Calculated properties

According to a learned potential, harmonic, at constant volume, on a structure that the potential relaxed and DFT didn't, tetragonal LiPdH in No. 123 (element: Pd) has a harmonic heat capacity at 298 K by a learned potential of 50.4 J/(mol K).

At the PBEsol, harmonic level, orthorhombic LiMnO2 in No. 59 shows an edge ratio ν_high/ν_low of the lowest-frequency vibrational band gap calculated with PBEsol (1 if no gap opens) of 1, a PBEsol zero-point energy of 64.9 meV atom⁻¹ and a vibrational entropy at 298 K (PBEsol) of 73.2 J/(mol K).

According to a learned potential, harmonic, at constant volume, on a structure that the potential relaxed and DFT didn't, triclinic Y2IClO6 in No. 1 (element: I) has a harmonic heat capacity at 298 K by a learned potential of 189 J/(mol K).

According to PET-OMAD, quasi-harmonic to first order, at constant pressure (on a structure that the potential relaxed and DFT didn't), hexagonal CaHgSi in No. 189 has a molar heat capacity Cp at 300 K using a machine-learning force field of 72.9 J/(mol K).

At the PBEsol, harmonic level, cubic HeCs2PdI6 in No. 225 (element: Cs) shows an edge ratio ν_high/ν_low of the lowest-frequency vibrational band gap calculated with PBEsol (1 if no gap opens) of 1.13, a PBEsol zero-point energy of 16.4 meV atom⁻¹, a vibrational entropy at 298 K (PBEsol) of 540 J/(mol K), a PBEsol harmonic phonon heat capacity CV at 298 K of 244 J/(mol K), an average Cs vibrational frequency (PBEsol) of 41 1/cm and a DFT-PBEsol per-axis ⟨u²⟩^(1/2) of Cs at T = 298 K of 0.215 Å.

Measurements on NaNCO (R3m) find a standard entropy of 96.64 J/(mol K) (298.15 K, critically evaluated thermochemical data). According to GGA-PBEsol, rhombohedral NaNCO in No. 160 has an entropy at 298.15 K of 95.48 J/(mol K).

According to PET-OMAD-S (machine-learned potential), rhombohedral ordered In0.25Al0.75As in No. 160 has a frequency of the lowest Γ-point optical mode (negative values denote imaginary frequencies) of 39.71 1/cm, an αV/3 (300 K) of 4.453 10⁻⁶/K, a Grüneisen parameter at 300 K of 0.544, a Cp(300 K) of 45.40 J/(mol K) and an entropy at 298.15 K of 61.82 J/(mol K).

At the r2SCAN, quasi-harmonic to first order, at constant pressure, with the electrons' part, if any level, orthorhombic Na3Dy(BO3)2 in No. 19 shows a constant-pressure heat capacity Cp at 300 K computed with the r2SCAN functional of 214 J/(mol K).

Experiment gives Li2O (Fm-3m) a standard entropy of 37.6 J/(mol K) (298 K) and a highest zone-centre phonon of 520 cm⁻¹ (antifluorite, powder, Raman spectroscopy). According to r2SCAN, harmonic, antifluorite Li2O has a r2SCAN phonon entropy Sph(298 K) of 35.7 J/(mol K), a r2SCAN frequency of the softest cell-doubling mode (imaginary shown as negative) of 247 1/cm, a max. phonon frequency at q = 0 (r2SCAN, without NAC) of 546 1/cm, a centre of gravity of the r²SCAN vibrational density of states of 445 1/cm, a zero-point energy EZP from r2SCAN phonons of 82.8 meV atom⁻¹ and a most negative vibrational frequency with the r2SCAN meta-GGA (0 if all frequencies are real) of 0 1/cm.

When Be (P63/mmc) is measured, the standard entropy is 9.55 J/(mol K) (298 K). At the GGA-PBEsol level, hexagonal Be in No. 194 shows an entropy at 298.15 K of 8.775 J/(mol K).

At the GGA-PBEsol level, tetragonal NaMgSb in No. 129 shows an αV/3 (300 K) of 23.78 10⁻⁶/K, a Grüneisen parameter at 300 K of 1.406, a Cp(300 K) of 73.59 J/(mol K) and an entropy at 298.15 K of 114.48 J/(mol K).

At the harmonic phonons (r2SCAN+U, with PBEsol+U's Born charges) level, monoclinic Li2VO(P2O7) in No. 14 shows an average vibrational frequency from r2SCAN with a Hubbard U correction of 488 1/cm, a maximum phonon frequency (r2SCAN+U) of 1251 1/cm, an E_ZPE (r²SCAN+U) of 90.7 meV atom⁻¹ and a harmonic isochoric heat capacity at 298 K from r2SCAN with a Hubbard U correction of 213 J/(mol K).

At the PET-OMAD-S (machine-learned potential) level, Nb3Ir in Pm-3n shows a frequency of the lowest Γ-point optical mode (negative values denote imaginary frequencies) of 107.5 1/cm, an αV/3 (300 K) of 6.402 10⁻⁶/K, a Grüneisen parameter at 300 K of 1.665, a Cp(300 K) of 96.56 J/(mol K) and an entropy at 298.15 K of 142.92 J/(mol K).

At the PBEsol, quasi-harmonic to first order, at constant pressure, with the electrons' part, if any level, orthorhombic Zr3N2 in No. 70 shows a Cp at 300 K (PBEsol) of 103.5 J/(mol K).

According to PBEsol, quasi-harmonic to first order, at constant pressure, hexagonal TiMoC2 in No. 194 has a Cp at 300 K (PBEsol) of 68.8 J/(mol K).

As measured, Ru (P63/mmc) has a standard entropy of 6.82 cal/(mol K) (close-packed hexagonal). At the GGA-PBEsol level, hcp Ru shows an entropy at 298.15 K of 27.45 J/(mol K).